DFT results

Q: What does r2SCAN give for ZrVFe4 [F-43m]?
A: The magnetic moment is 0.98 μB per atom.

Q: What does r2SCAN+rVV10 give for silver tungsten sulfide (Ag₂WS₄) [P4̄2m]?
A: The quadrupole coupling size (S) is 5.92 MHz and the highest NQR line (S) is 3.21 MHz.

Task: estimate the r2SCAN+rVV10 result for a (0001) slab of YCuTe₂ [P3m1] (remark: may be polar).
Answer: surface energy 0.41 J/m²

Q: What does r2SCAN give for a (101̄1) slab of Mo₉Se₁₁ [P6₃/m] (top layer Se (out of MoSe), then Se, Mo (out of MoSe) and 2 Se)?
A: The outer atoms move out from slab middle (Se) is 0.01 Å.

Task: estimate the r2SCAN+rVV10 result for K₃Bi₂NpS₆ [C2/m].
Answer: nearest neighbours (Np–S) 2.83 Å, nearest neighbours (Bi–S) 2.85 Å and nearest neighbours (K–S) 3.17 Å

Task: estimate the HSE06 result for MgV₄O₉ [P4/n].
Answer: theoretical band gap 3.89 eV

Task: estimate the r2SCAN result for calcium titanate (CaTiO₃) [R3c].
Answer: volume 11.3 Å³ per atom
In the lab, CaTiO3 (Pnma) shows a volume of 11.17 Å³/atom (diffraction).

Q: What does HSE06 give for a barium substitutional on rubidium (Ba(Rb)) in Rb₂ZnH₄ [Pnma] (on the 4c site with fractional coordinates (0.02, 0.25, 0.18)) (remark: further charges may be stable)?
A: The transition level above valence band (+1/0) is 4.55 eV and the transition level below conduction band (+1/0) is 0.65 eV.

Q: What does r2SCAN give for Mg₅SeS₄ [I4/mmm]?
A: The mean Bader basin volume (Mg) is 5.7 Å³, the mean Bader basin volume (Se) is 32.5 Å³ and the mean Bader basin volume (S) is 30.2 Å³.

Q: What does r2SCAN+U give for MnSbO₄ [I4₁md]?
A: The density is 6.08 g/cm³.

Task: estimate the MS-PBEl result for a 2D slab of InBiS [C2/m] (1 ML).
Answer: surface electron affinity 3.29 eV

Q: What does HSE06 give for a titanium substitutional on aluminum (Ti(Al)) in BaAl₂(P₂O₇)₂ [P1̄]?
A: The transition level above valence band (+1/0) is 3.47 eV, the transition level below conduction band (+1/0) is 4.00 eV, the transition level above valence band (0/-1) is 6.28 eV, the transition level below conduction band (0/-1) is 1.20 eV, the transition level above valence band (-1/-2) is 7.36 eV and the transition level below conduction band (-1/-2) is 0.11 eV.

Task: estimate the r2SCAN result for Y₁₀Al₃Bi₃ [P6̄2m].
Answer: field gradient Vzz (Al) 2.06 ×10²¹ V/m², field gradient's asymmetry (Al) 0.26, quadrupole coupling size (Al) 7.30 MHz, highest NQR line (Al) 2.16 MHz, field gradient Vzz (Bi) 24.8 ×10²¹ V/m² and field gradient's asymmetry (Bi) 0.27

Q: What does r2SCAN give for Ti₂SnO₆ [P4₂/mnm]?
A: The formation energy is -2.80 eV per atom.

Task: estimate the r2SCAN+SOC result for a (110) slab of MgCdSSe [P4/mmm] (8.2 Å thick).
Answer: surface electron affinity 4.68 eV

Q: What does r2SCAN give for ThCo₂Si₂ [I4/mmm]?
A: The states at the Fermi level is 0.52 per eV per atom.

Task: estimate the r2SCAN result for RbNa2NiO2 [I4/mmm].
Answer: electrons per atom (filled shells, Rb 4p) 5.9, band centre from the valence band top (filled shells, Rb 4p) -12.67 eV, electrons per atom (filled shells, Ni 3d) 8.5, band centre from the valence band top (filled shells, Ni 3d) -2.00 eV, electrons per atom (filled shells, O 2p) 5.3 and band centre from the valence band top (filled shells, O 2p) -3.67 eV

Q: What does r2SCAN give for SrYGaTe₄ [Pnma]?
A: The density is 4.74 g/cm³, the energy above competing phases is 29 meV/atom and the cohesive energy is 3.86 eV/atom.

Q: What does HSE06 give for a bromine substitutional on oxygen (Br(O)) in amorphous Zr₃₃.₃₃O₆₆.₆₇ (site-to-site average) (remark: this method missed its lab check; a learned potential made the glass)?
A: The vertical level above valence band (charge 0 to +1) is 3.63 eV and the vertical level below conduction band (charge 0 to +1) is 1.56 eV.

Q: What does r2SCAN+rVV10 give for La₂WTe₆O₁₈ [P3c1]?
A: The field gradient Vzz (W) is -5.21 ×10²¹ V/m² and the field gradient's asymmetry (W) is 0.00.

Q: What does HSE06+D3(BJ) give for Pt₃SeS₃Te₂ [P3m1] (P3m1 atomic arrangement with 0% mixed pairs) (remark: doubtful: it includes the strain energy of another functional's geometry)?
A: The energy relative to the P3m1 order with 33% unlike pairs is 11.20 meV/atom.

Task: estimate the HSE06 result for W₂TeSe₂S [P3m1].
Answer: theoretical least direct gap 0.32 eV and theoretical band gap with spin-orbit coupling 0.00 eV

Task: estimate the r2SCAN+rVV10 result for a C49 ZrSi₂ (021)/rhombohedral BaTiF₆ (112̄0) junction, lattice match 3.
Answer: shortest distance across 1.78 Å and interface dipole 0.246 eV

Q: What does r2SCAN give for CsTl₂F₇ [Cmmm]?
A: The energy above hull is 0.0 meV/atom, the cohesive energy is 3.36 eV/atom, the density is 6.44 g/cm³ and the formation energy with spin-orbit coupling is -2.237 eV/atom.

Q: What does HSE06+SOC give for electron carriers in YCuPb [P6₃mc]?
A: The highest power factor over relaxation time (300 K) is 2.0 ×10¹⁰ W/(m K² s), the highest power factor over relaxation time (600 K) is 7.8 ×10¹⁰ W/(m K² s) and the highest power factor over relaxation time (900 K) is 15 ×10¹⁰ W/(m K² s).

Q: What does r2SCAN give for the 2p core orbital of titanium in C49 titanium disilicide (reference: titanium, in space group 194)?
A: The binding energy from the Fermi level is 453.94 eV, the binding energy shift is 0.14 eV, the initial state part of the shift is -0.01 eV and the screening part of the shift is 0.15 eV.

Task: estimate the r2SCAN result for SmGa₂ [P6/mmm].
Answer: electrons per atom (filled shells, Sm 5d) 2.0, band centre from the Fermi level (filled shells, Sm 5d) -1.88 eV, electrons per atom (filled shells, Ga 4s) 1.0, band centre from the Fermi level (filled shells, Ga 4s) -7.05 eV, electrons per atom (filled shells, Ga 4p) 2.3 and band centre from the Fermi level (filled shells, Ga 4p) -2.62 eV

Q: What does r2SCAN give for LaRh₂In [P4/mmm]?
A: The field gradient Vzz (La) is 12.8 ×10²¹ V/m², the field gradient's asymmetry (La) is 0.00, the quadrupole coupling size (La) is 63.9 MHz, the highest NQR line (La) is 13.7 MHz, the field gradient Vzz (Rh) is -5.58 ×10²¹ V/m² and the field gradient's asymmetry (Rh) is 0.78.

Task: estimate the r2SCAN result for Hf₆InAl [P4/mmm].
Answer: interband ε2 (0.5 eV) 63, interband ε2 (0.75 eV) 54, interband ε2 (1 eV) 53, interband ε2 (1.25 eV) 44, interband ε2 (1.5 eV) 30 and interband ε2 (2 eV) 27

Task: estimate the HSE06 result for Sr₂RhZrO₆ [C2/m].
Answer: electron effective mass 0.57 electron masses

Task: estimate the r2SCAN+rVV10 result for Cs₂TeSe₄ [C2/m].
Answer: electron density of states mass 0.64 m_e, effective density of conduction states at 300 K 1.3e+19 per cm³, distance to the next conduction band 0.82 eV, hole mass 0.94 m_e, hole density of states mass 2.7 m_e and effective density of valence states at 300 K 1.1e+20 per cm³

Task: estimate the r2SCAN with HSE06 band edges result for a lanthanum substitutional on thorium (La(Th)) in Rb₂ThF₆ [P6̄2m].
Answer: transition level below conduction band (+1/0) 8.29 eV, transition level above valence band (0/-1) 1.43 eV and transition level below conduction band (0/-1) 7.30 eV